composition, source, cell volume [Å³]
"Lu2V2O7 (Fd-3m, Z = 8, X-ray diffraction)", experimental, 980
"Fe (Im-3m, 2 atoms per cell, 8 K, diffraction)", experimental, 23.4
"Cu3Pt (cP4, Pm-3m, 4 atoms per cell)", experimental, 49.84
"H4CN2O (P-421m, 16 atoms per cell, diffraction)", experimental, 151
"CaRh2 (Fd-3m, 24 atoms per cell, powder)", experimental, 427.4
"SiO2 (high-cristobalite, Fd-3m, 24 atoms per cell, high-temperature cubic form)", experimental, 364
"BiSe (trigonal layered, P-3m1, 12 atoms per cell, 300 K, synchrotron powder XRD)", experimental, 350.7
"S (Fddd, 128 atoms per cell, diffraction)", experimental, 3299
"Al3Dy (low-temperature, TiNi3 type, P63/mmc, Z = 4)", experimental, 306.3
"CoF2 (rutile, P42/mnm, Z = 2)", experimental, 70.1
"CeCoSi (tetragonal CeFeSi-type, P4/nmm, 6 atoms per cell, 300 K, X-ray diffraction)", experimental, 115
"Rb2AgI3 (Pnma, Z = 4, diffraction)", experimental, 1006
"Cu3N (Pm-3m, Z = 1, diffraction)", experimental, 55.48
"EuRh2As2 (I4/mmm, 10 atoms per cell, single crystal, single-crystal X-ray diffraction)", experimental, 187.2
"NaMg3Al6(BO3)3Si6O18(OH)4 (dravite, R3m, hexagonal axes, Z = 3)", experimental, 1582
"BaVS3 (orthorhombic, Cmc21, 20 atoms per cell, 100 K, synchrotron powder XRD)", experimental, 434